Reported measurements

BaGe3Pt (I4mm, 10 atoms per cell, 293 K, Guinier powder XRD) | experimental | cell volume V 213.1 Å³, or 21.31 Å³ per atom
SnH5C2PO3 (Cc, Z = 4, 293 K, diffraction) | experimental | cell volume V 555.3 Å³, or 11.57 Å³ per atom
Mg3Rh (P63cm, 24 atoms per cell, diffraction) | experimental | cell volume V 446.8 Å³, or 18.62 Å³ per atom
C10H8Br2N2Zn (C2/c, Z = 4, 232 K, diffraction) | experimental | cell volume V 1218 Å³, or 13.24 Å³ per atom